Q: What does r2SCAN meta-GGA give for 5H-AlCaSi?
A: The V/N is 22.2 A^3/atom.

Task: estimate the HSE06 hybrid DFT result for HgLi$_2$SiSSe$_3$ (P1, no. 1) (P1 ordered phase, 50% dissimilar pairs).
Answer: V/N 23.2 A^3/atom

Task: estimate the vdW-DF2 result for Sr2MnSeO6 (I4/m) (remark: not the ground state).
Answer: V/N 12.9 A^3/atom

Task: estimate the r2SCAN meta-GGA result for Ga$_5$In$_2$Sb$_7$ (R3m, no. 160).
Answer: V/N 30.6 A^3/atom

Q: What does DFT (PBEsol) give for CdAu$_2$SiS$_3$Se (Cm, no. 8)?
A: The V/N is 21.7 A^3/atom.

Q: What does r2SCAN meta-GGA give for Sc5Mg2Ag2Zn (P4/mbm)?
A: The V/N is 22.1 A^3/atom.

Q: What does r2SCAN meta-GGA give for AgYSrS$_3$ (P2$_1$/m, no. 11)?
A: The V/N is 23.8 A^3/atom.

Task: estimate the r2SCAN meta-GGA result for Zn$_3$Se$_2$Te (I$\bar{4}$m2, no. 119) (+3% strain applied along the [100] axis).
Answer: V/N 24.9 A^3/atom

Q: What does r²SCAN-L give for UNa$_2$F$_6$ (Immm, no. 71)?
A: The V/N is 13.7 A^3/atom.
Measurements on UNa2F6 (P3) find a volume of 13.01 Å³/atom (diffraction).

Q: What does HSE06 hybrid DFT give for FeCuBr$_2$I$_2$ (P1, no. 1)?
A: The V/N is 36.9 A^3/atom.

Q: What does r²SCAN+U give for PuMnCa$_2$O$_6$ (R$\bar{3}$, no. 148)?
A: The V/N is 12.6 A^3/atom.

Task: estimate the HSE06 hybrid DFT result for BaCu2P2 (P4/nmm).
Answer: V/N 18.2 A^3/atom

Task: estimate the DFT (PBEsol) result for AuNiBa$_6$ (P$\bar{3}$1c, no. 163).
Answer: V/N 46.9 A^3/atom

Q: What does MACE-MPA-0 (machine-learned potential) give for GaInAu$_2$S$_4$ (I$\bar{4}$, no. 82)?
A: The V/N is 23.2 A^3/atom.

Q: What does r²SCAN+rVV10 give for C6H15AgF6N3P (P-1)?
A: The V/N is 8.5 A^3/atom.
When C6H15AgF6N3P (P-1) is measured, the volume is 9.04 Å³/atom (150 K, diffraction).

Task: estimate the r2SCAN meta-GGA result for YMnPt6 (P4/mmm).
Answer: V/N 16.1 A^3/atom

Task: estimate the r2SCAN meta-GGA result for Sn$_4$Ga$_2$Mn$_6$La (P6/mmm, no. 191).
Answer: V/N 19.1 A^3/atom

Task: estimate the r2SCAN meta-GGA result for RaY2NiO5 (Immm).
Answer: V/N 13.9 A^3/atom

Q: What does r²SCAN+rVV10 give for Ca$_2$As (Cmcm, no. 63)?
A: The V/N is 28.1 A^3/atom.

Q: What does PET-OMat-S (machine-learned potential) give for Ga$_2$Pt$_4$TaSc (P$\bar{6}$m2, no. 187)?
A: The V/N is 17.1 A^3/atom.

Q: What does r2SCAN meta-GGA give for indium vanadate (InVO$_4$) (I4$_1$/amd, no. 141)?
A: The V/N is 12.2 A^3/atom.
In experiments on InVO4 (Cmcm), the volume is 13.53 Å³/atom (diffraction).

Task: estimate the r2SCAN meta-GGA result for Ca2Ag3Sn4 (Fmmm).
Answer: V/N 24.3 A^3/atom

Task: estimate the r2SCAN meta-GGA result for In$_3$PAs$_2$ (Cmc2$_1$, no. 36).
Answer: V/N 27.5 A^3/atom

Task: estimate the r2SCAN meta-GGA result for Sc6Pd7Al17 (Fm-3m).
Answer: V/N 16.2 A^3/atom

Task: estimate the optB86b-vdW result for InSb4Te7 (P-3m1).
Answer: V/N 32.1 A^3/atom

Q: What does r2SCAN meta-GGA give for AuAgSrBa (Amm2, no. 38)?
A: The V/N is 32.7 A^3/atom.

Q: What does r²SCAN+U give for InFe$_3$Sr$_4$O$_{12}$ (Im$\bar{3}$m, no. 229)?
A: The V/N is 11.9 A^3/atom.

Q: What does PET-OMat-S (machine-learned potential) give for InPtTa (F$\bar{4}$3m, no. 216)?
A: The V/N is 20.5 A^3/atom.

Q: What does PET-OMAD-S (machine-learned potential) give for Hg$_4$PbS$_4$Se (R3m, no. 160)?
A: The V/N is 27.5 A^3/atom.

Q: What does r2SCAN meta-GGA give for Sr2SnO2Se2 (C2/m)?
A: The V/N is 21.5 A^3/atom.

Task: estimate the r2SCAN meta-GGA result for Ni$_2$FeGe$_2$As (Pnma, no. 62).
Answer: V/N 13.6 A^3/atom

Task: estimate the DFT (PBEsol) result for AgCu2PTe4 (Ama2) (remark: doubtful: it relaxed to a cell whose proportions differ from the given one's by over 8%).
Answer: V/N 26.1 A^3/atom